The measured ionization energy of Er is 6.11 eV. For Ce, the ionization energy is 5.54 eV.